Simulation summary

## monoclinic wolframite-type CuWO4
DFT-HSE06 results
magnitude of the largest Cu magnetic moment within atomic spheres: 0.78 Bohr magnetons
measured: CuWO4 (P-1): ordered moment = 0.67 μB (for Cu)

## Na2Co(PO4)F (P63/m, hexagonal)
DFT-HSE06 results
magnitude of the largest Co magnetic moment within atomic spheres: 2.62 Bohr magnetons

## Rb2KUCl6 (C2/m, monoclinic)
DFT-HSE06 results
magnitude of the largest U magnetic moment within atomic spheres: 2.72 Bohr magnetons

## IrP2O7 (P-1)
DFT-HSE06 results
magnitude of the largest Ir magnetic moment within atomic spheres: 0.51 Bohr magnetons

## CdMn2Br6 (C2/m, monoclinic)
DFT-HSE06 results
magnitude of the largest Mn magnetic moment within atomic spheres: 4.57 Bohr magnetons

## NbSeS (R3m, rhombohedral)
DFT-HSE06 results
magnitude of the largest Nb magnetic moment within atomic spheres: 0.52 Bohr magnetons

## CaRuO3 (P6322)
DFT-HSE06 results
magnitude of the largest Ru magnetic moment within atomic spheres: 0.98 Bohr magnetons

## Ce4Ga2O4S5 (P1, triclinic)
DFT-HSE06 results
magnitude of the largest Ce magnetic moment within atomic spheres: 0.88 Bohr magnetons
magnitude of the largest Ga magnetic moment within atomic spheres: 0.14 Bohr magnetons
magnitude of the largest S magnetic moment within atomic spheres: 0.12 Bohr magnetons

## Ag2AlGeSe4 (I-4, tetragonal)
DFT-HSE06 results
magnitude of the largest Ge magnetic moment within atomic spheres: 0.14 Bohr magnetons
magnitude of the largest Se magnetic moment within atomic spheres: 0.11 Bohr magnetons

## Pt(HF2)F4 (C2/m, monoclinic)
DFT-HSE06 results
magnitude of the largest Pt magnetic moment within atomic spheres: 0.40 Bohr magnetons
magnitude of the largest F magnetic moment within atomic spheres: 0.11 Bohr magnetons